First-principles data

Within HSE06, Li3ScSe3 (R-3) is found to have a calculated band gap of 2.86 eV.
Within r2SCAN, CdAs2 (cadmium diarsenide) (I4_122, tetragonal) is found to have a calculated band gap of 0.61 eV. Experiment gives it a band gap of 1.0 eV (tetragonal).
Within r2SCAN+D3(BJ), In2GaTeSe2 (Cm, monoclinic) is found to have a calculated band gap of 0.77 eV.
Hf2TiW3C2 (P3m1, trigonal) (+2.25% biaxial strain in the (0001) plane, other dimensions held) was studied in SCAN+rVV10, where its calculated band gap equals 0.00 eV.
Within HSE06, In7Ga8Al16MoO48 (C2, monoclinic) is found to have a calculated band gap of 2.21 eV.
CaZn3SeTe3 (R3m, rhombohedral) (at 4 GPa) was studied in DD-RSH-CAM, where its calculated band gap equals 3.04 eV.
Within SCAN, AlPt2In (Pmm2, orthorhombic) is found to have a calculated band gap of 0.00 eV.
CsBeVTe3 (P2_1/m, monoclinic) was studied in HSE06, where its calculated band gap equals 0.20 eV.
Within PBEsol0, Y4TeSSe4 (Cm, monoclinic) is found to have a calculated band gap of 2.50 eV.
Within HSE06, C6H4N2S4 (P21/c) is found to have a calculated band gap of 2.85 eV.
Within HSE06, Sr3GaN3 (P6_3/m, hexagonal) is found to have a calculated band gap of 1.43 eV.
Within HSE06, Sm2NiMnO6 (P21/c) (remark: 4f levels left out) is found to have a calculated band gap of 2.94 eV. Measurements on Sm2NiMnO6 (P21/c) find a band gap of 1.41 eV (nanostructure, UV-visible).
In3Ga2AlP6 (Pmm2, orthorhombic) was studied in HSE06, where its calculated band gap equals 2.08 eV.
Sn6GeSi3 (R3m) was studied in HSE12, where its calculated band gap equals 0.00 eV.
TaMoInC (P-3m1, trigonal) was studied in HSE06, where its calculated band gap equals 0.00 eV.
NbZr3Ga2 (Fmm2, orthorhombic) was studied in HSE06, where its calculated band gap equals 0.00 eV.
Na2HOBr (P21/m) was studied in OFR2, where its calculated band gap equals 3.85 eV.
Within PBEsol, YSbO4 (I41/a) is found to have a calculated band gap of 2.49 eV.
Within HSE06, In4ICl3 (Cmmm, orthorhombic) is found to have a calculated band gap of 1.40 eV.
Within HSE06, YBrF2 (R-3m, rhombohedral) is found to have a calculated band gap of 6.20 eV.
BiFe2SnO6 (P1, triclinic) was studied in HSE06, where its calculated band gap equals 1.59 eV.
Within HSE06, ZnWO4 (zinc tungstate) (P2/c, monoclinic) is found to have a calculated band gap of 4.51 eV.
Within PBEsol, In3AlGa2P3Sb3 (P31c) is found to have a calculated band gap of 0.00 eV.
Within AM05, La2Sc3P4As (Imm2, orthorhombic) (+0.8% biaxial strain in the (010) plane) is found to have a calculated band gap of 0.00 eV.
Within HSE06, Ba3MgH8 (P63mc) is found to have a calculated band gap of 3.62 eV.
Li3Cr4O8 (R-3m, rhombohedral) was studied in HSE06, where its calculated band gap equals 2.01 eV.
Within HSE06, ScPtSb (F-43m, cubic) (on the lattice of YPtSb) is found to have a calculated band gap of 0.64 eV.
CaSrICl3 (R3m) was studied in HSE06, where its calculated band gap equals 5.43 eV.
Ag2SeCl (P2_1/c, monoclinic) was studied in HSE06, where its calculated band gap equals 1.38 eV.
CaLaPTe (R3m, rhombohedral) (on the lattice of CaLaAsTe) was studied in LAK, where its calculated band gap equals 1.44 eV.
C30H32N2O2 (P-1, triclinic) (at 1 GPa) was studied in rVV10, where its calculated band gap equals 0.63 eV.
TiCrN (P4/nmm, tetragonal) was studied in HSE06, where its calculated band gap equals 0.00 eV.